DFT results

ThSb (Fm-3m) by PBEsol → resistivity ρ at 300 K 18.6 μΩ cm
Pt, under 20 GPa pressure by r2SCAN → resistivity ρ at 300 K 7.1 μΩ cm [expt.: Pt (Fm-3m) at ambient pressure: resistivity 9.8 μΩ cm (293 K, conductivity)]
AuCu3-type YIn3 (Pm-3m) by PBEsol → resistivity ρ at 300 K 12.7 μΩ cm [expt.: resistivity 8 μΩ cm (single crystal, 295 K, four-wire resistance)]
TaMo2 (P-3m1), lattice fixed to that of WMo2 by PBEsol → resistivity ρ at 300 K 3.9 μΩ cm
ScHfZr2 (P-6m2) by PBEsol → resistivity ρ at 300 K 69.9 μΩ cm
hcp Hf (P63/mmc), under 4 GPa pressure by r2SCAN → resistivity ρ at 300 K 25.9 μΩ cm [expt.: Hf (P63/mmc) at ambient pressure: resistivity 33.1 μΩ cm (polycrystal, 293 K, handbook value)]
CaCuZnSi2 (I-4m2) by PBEsol → resistivity ρ at 300 K 10.8 μΩ cm
α-Ti by PBEsol → resistivity ρ at 300 K 49.6 μΩ cm [expt.: resistivity 40 μΩ cm (bulk value)]
Zr2TiIn (P4/mmm) by PBEsol → resistivity ρ at 300 K 39.2 μΩ cm
L12 ScAl3, +2.4% biaxial strain parallel to (111) by PBEsol → resistivity ρ at 300 K 8.2 μΩ cm
C15 LaRh2 by PBEsol → resistivity ρ at 300 K 27.7 μΩ cm
NaCl-type LaS by PBEsol → resistivity ρ at 300 K 14.4 μΩ cm [expt.: resistivity 25 μΩ cm (295 K)]
YCd2Sn (P4/mmm) by r2SCAN → resistivity ρ at 300 K 11.8 μΩ cm
LiHoIn2 (Cmcm) by r2SCAN → resistivity ρ at 300 K 28.6 μΩ cm
pyrite-type RhSe2 by PBEsol → resistivity ρ at 300 K 59.0 μΩ cm
LiNiSb2 (P-3m1) by r2SCAN → resistivity ρ at 300 K 14.3 μΩ cm